{"compound": "C3H8ON2F", "space_group": "P1", "experiment": "volume = 8.15 Å³/atom (293 K, diffraction)", "method": "HSE06+D3", "cell volume per atom [Å³/atom]": 8.0}
{"compound": "Y7Cu2Te2", "space_group": "Imm2", "method": "r²SCAN", "cell volume per atom [Å³/atom]": 27.3}